Task: estimate the DFT-HSE06 result for rhombohedral RhBa<sub>3</sub>TlO<sub>6</sub> (R-3c).
Answer: calculated least direct gap 2.16 eV, calculated band gap with spin-orbit coupling 1.99 eV and calculated least direct gap with spin-orbit coupling 2.10 eV

Q: What does DFT-r2SCAN give for monoclinic PdCuY<sub>2</sub>O<sub>6</sub> (P2<sub>1</sub>/c)?
A: The calculated least direct gap is 0.39 eV.

Q: What does DFT-HSE06 give for Mg5SeS4 (R3m)?
A: The calculated least direct gap is 3.73 eV, the calculated band gap with spin-orbit coupling is 3.60 eV, the density is 2.33 g/cm³ and the energy above competing phases is 25 meV/atom.

Q: What does r2SCAN+rVV10 give for monoclinic CaBa<sub>3</sub>P<sub>2</sub>Br<sub>2</sub> (Cm)?
A: The calculated least direct gap is 1.50 eV.

Task: estimate the DFT-HSE06 result for Ta2RhIrGe2 (Pm).
Answer: calculated least direct gap 1.62 eV, calculated band gap with spin-orbit coupling 1.58 eV and calculated least direct gap with spin-orbit coupling 1.58 eV

Q: What does DFT-HSE06 give for TlAgBi2Se4 (R-3m)?
A: The calculated least direct gap is 0.82 eV.

Q: What does DFT-HSE06 give for tetragonal VFeTl<sub>2</sub>F<sub>6</sub> (I4/mmm)?
A: The calculated least direct gap is 2.37 eV and the calculated band gap with spin-orbit coupling is 2.18 eV.

Task: estimate the DFT-HSE06 result for orthorhombic CsHSi<sub>2</sub>O<sub>5</sub> (Pnma).
Answer: calculated least direct gap 6.61 eV and calculated band gap with spin-orbit coupling 6.60 eV

Task: estimate the DFT-HSE06 result for tetragonal SnRbCsF<sub>4</sub> (I4mm).
Answer: calculated least direct gap 4.77 eV, calculated band gap with spin-orbit coupling 4.43 eV and calculated least direct gap with spin-orbit coupling 4.72 eV

Task: estimate the DFT-HSE06 result for orthorhombic ZnAg<sub>2</sub>SeBr<sub>2</sub> (Cmc2<sub>1</sub>).
Answer: calculated least direct gap 2.27 eV and calculated band gap with spin-orbit coupling 2.26 eV

Task: estimate the DFT-HSE06 result for rhombohedral B<sub>34</sub>O<sub>9</sub>S<sub>28</sub> (R3).
Answer: calculated least direct gap 3.47 eV

Task: estimate the DFT-HSE06 result for monoclinic ThSe<sub>3</sub> (P2<sub>1</sub>/m).
Answer: calculated least direct gap 2.11 eV, calculated band gap with spin-orbit coupling 2.05 eV and calculated least direct gap with spin-orbit coupling 2.05 eV

Q: What does DFT-HSE06 give for KHfH2Cl8 (P-1)?
A: The calculated least direct gap is 1.99 eV and the calculated band gap with spin-orbit coupling is 1.94 eV.

Q: What does r2SCAN+rVV10 give for trigonal Ba<sub>6</sub>N<sub>3</sub>H<sub>2</sub>I (P-3m1)?
A: The calculated least direct gap is 1.28 eV and the calculated band gap with spin-orbit coupling is 1.27 eV.

Experiment gives ScSmO3 (Pnma) a band gap of 5.55 eV (film, ellipsometry).
Q: What does HSE06+D3 give for orthorhombic ScSmO<sub>3</sub> (Pnma) (remark: 4f levels left out)?
A: The calculated least direct gap is 6.31 eV.

Task: estimate the DFT-HSE06 result for pyrochlore Ti<sub>2</sub>Tm<sub>2</sub>O<sub>7</sub> (remark: 4f levels left out).
Answer: calculated least direct gap 4.42 eV